For Al, the ionization energy is 5.99 eV.

In's ionization energy is 5.79 eV.

Sm has an ionization energy of 5.64 eV.

In the gas phase, Pd has an ionization energy of 8.34 eV as a free atom.